Simulation summary

formula	symmetry	case	theory	remark	result	experimental value
AuAlS₂ (gold aluminum sulfide)	C2	-	DFT (PBEsol)	-	calculated band gap 1.37 eV	-
Ac₃LuO₆ (actinium lutetium oxide)	Cm	-	HSE06 hybrid DFT	-	bulk modulus K 78 GPa	-
monolayer Sb2Te3 on Ti(0001)	-	-	r2SCAN+rVV10 with HSE06 band edges	the sheet didn't stay whole; this method failed a lab check: a barrier's change between two contacts, against spectra	electron Schottky barrier -0.132 eV; hole Schottky barrier 0.866 eV	-
SnTe2	P63mc	-1% biaxial strain in the (0001) plane	SCAN	-	electronic density of states near the Fermi level (within about 0.2 eV) 0.414 states/eV per atom	-
PtP2S6	C2	S vacancy, site 4c at 0.24 0.84 0.24	r2SCAN+rVV10 with HSE06 band edges	further charges may be stable	emission FWHM at room temperature for hole capture in charge state -1 0.24 eV	-
Cu-Zn-Ga compound Cu₃ZnGa₂	P4/mmm	constrained to the Ir₃ZnGa₂ lattice	r2SCAN meta-GGA	-	lowest zone-center optical phonon frequency (negative if imaginary) 65.72 1/cm	-
InNbO4	C2/m	-	r2SCAN meta-GGA	-	principal component of the electric field gradient at the indium site -6.11 ×10²¹ V/m²; asymmetry parameter η of the In EFG tensor 0.58; abs(CQ) for In 114 MHz; highest NQR transition frequency for In 18.5 MHz; principal component of the electric field gradient at the niobium site 2.21 ×10²¹ V/m²; asymmetry parameter η of the Nb EFG tensor 0.62	-
La₂Au₃Al₄Si₂ (lanthanum gold aluminum silicide)	Cmmm	-	r2SCAN meta-GGA	-	unscreened plasma frequency 4.17 eV; rms electron group velocity at EF 6.15 ×10⁵ m/s; resistivity–mean free path product (ρλ) 18.8 ×10⁻¹⁶ Ω m²; smallest intraband plasma frequency 2.84 eV; Drude plasma energy (maximum over directions) 4.80 eV; best-axis ρλ 15.0 ×10⁻¹⁶ Ω m²	-
SrCaZnSi₃ (strontium calcium zinc silicide)	Fmmm	-	r2SCAN meta-GGA	-	average partial charge on strontium by Bader partitioning 1.32 e; average partial charge on calcium by Bader partitioning 1.39 e; average partial charge on zinc by Bader partitioning -0.35 e; average partial charge on silicon by Bader partitioning -0.79 e	-
Ti₄C₂PSe	P6̄m2	-	TPSS	doubtful: it includes the strain energy of another functional's geometry	formation energy from the elements -1.16 eV/atom	-
Co2Pt3Ni4	C2/m	-	r2SCAN meta-GGA	-	electronic density of states near the Fermi level (within about 0.4 eV) 0.882 states/eV per atom; spin polarisation near the Fermi level -68.01 %; G_VRH 97.71 GPa; Hill-averaged Young's modulus 256.6 GPa; largest local spin magnetic moment μ_spin 2.123 μ_B; Hill-averaged Poisson ratio 0.313	-
gadolinium oxyhydride (GdHO)	F4̄3m	-	PBEsol, at the ground state's structure	-	Ce(III) 5d level depth below EC (est.) 0.52 eV	-
V-Au-Al compound VAuAl	P4/nmm	-	r2SCAN meta-GGA	-	C11 153 GPa; C12 94.9 GPa; C13 97.5 GPa; C33 203 GPa; C44 62.3 GPa; C66 84.0 GPa	-
VMnAl2	P4/mmm	+3% biaxial strain in the (001) plane	r2SCAN meta-GGA	-	electronic density of states near the Fermi level (within about 0.2 eV) 0.639 states/eV per atom; average Fermi velocity 3.276 10⁵ m/s; spin polarisation near the Fermi level -27.56 %; largest local spin magnetic moment μ_spin 3.240 μ_B	-
Ca₄SnS₅ (calcium tin sulfide)	I4	holes	HSE06 with spin–orbit coupling	-	S (300 K, doping 1e+18 cm⁻³) 605 μV K⁻¹; S (300 K, doping 1e+19 cm⁻³) 407 μV K⁻¹; S (300 K, doping 1e+20 cm⁻³) 208 μV K⁻¹; S (300 K, doping 1e+21 cm⁻³) 22 μV K⁻¹	-
Ba₂CdSb₂ (barium cadmium antimonide)	Cmc2₁	neutral barium vacancy defect (7-fold site), supercell size: 30 atoms	SCAN+rVV10	-	calculated width of the largest electronic gap close to EF 0.629 eV; calculated gap between the highest occupied and lowest unoccupied levels 0.000 eV	-
lorandite (TlAsS₂)	-	-	r2SCAN+rVV10	-	energy offset between the first and second valence bands 0.00 eV	-
YSc₄Sb₅ (yttrium scandium antimonide)	Immm	-	r2SCAN+rVV10	-	principal component of the electric field gradient at the yttrium site -2.13 ×10²¹ V/m²; asymmetry parameter η of the Y EFG tensor 0.13	-
Pt-Cu compound PtCu₅	C2/m	-	r2SCAN meta-GGA	-	Im ε_inter at ħω = 3 eV 9.5; Im ε_inter at ħω = 5 eV 5.4	-
Ba₂InF₈ (barium indium fluoride)	P1̄	-	r2SCAN meta-GGA	-	ΔE_hull 70 meV/atom; atomization energy per atom 4.52 eV/atom; ρ_calc 5.14 g/cm^3	-
iron oxychloride (FeOCl)	Pmmn	-	rVV10	-	lattice parameter a 3.405 Å; b-axis lattice constant 3.669 Å; unit-cell parameter c 7.790 Å	a = 3.302, b = 3.78, c = 7.917 Å (diffraction, on the paper's own axes)
Pd-Au-Cu-Sn compound PdAuCuSn₂	P3m1	-	BLYP	-	formation energy from the elements -0.12 eV/atom	-
VTaCSe₂	-	bromine atom occupying a selenium lattice site (next to 3 Ta) in a sheet, Br doping level: 25%	SCAN	doubtful	work function Φ 4.22 eV	-
La₄NS₃Cl₃	P6₃mc	carbon atom occupying a nitrogen lattice site, 1 of 4 replaced	HSE06 hybrid DFT	-	calculated width of the largest electronic gap close to EF 2.148 eV; calculated gap between the highest occupied and lowest unoccupied levels 1.069 eV; total magnetization of the cell 1 μ_B; largest local spin magnetic moment μ_spin 0.343 μ_B	-